DFT results

| formula | symmetry | case | functional | result | expt. |
|---|---|---|---|---|---|
| rhombohedral VHTe₂ | R3m, #160 | - | HSE06 | calculated least direct gap 1.74 eV; calculated band gap with spin-orbit coupling 1.21 eV; calculated least direct gap with spin-orbit coupling 1.58 eV | - |
| monoclinic K₃Nb₂AsSe₁₁ | Cc, #9 | based on the r²SCAN-rVV10 crystal structure | DD-RSH-CAM with spin-orbit coupling | calculated least direct gap 2.27 eV | - |
| monoclinic Na₂TlMoF₆ | P2₁/c, #14 | - | HSE06 | calculated least direct gap 3.30 eV | - |
| TeO3 | R-3c | - | HSE06 | calculated least direct gap 2.95 eV; calculated band gap with spin-orbit coupling 2.94 eV; calculated least direct gap with spin-orbit coupling 2.95 eV | band gap 3.1 eV (reanalysis of a published diffuse reflectance spectrum) |
| monoclinic Tl₂USnTe₄ | P2/m, #10 | - | HSE06 | calculated least direct gap 1.01 eV | - |
| cubic U₃Cu₃Sb₄ | I-43d, #220 | - | HSE06 | calculated least direct gap 0.49 eV | - |
| Cs4SrCl6 | R-3c | - | HSE06 | calculated least direct gap 6.39 eV; calculated band gap with spin-orbit coupling 6.34 eV | - |
| tetragonal CuO | P4₂/mmc, #131 | - | HSE06 | calculated least direct gap 3.09 eV | - |